Laboratory data

[experimental] CsZrUTe5 (Pmma, 16 atoms per cell, 153 K, diffraction): volume of the conventional unit cell = 547.4 Å³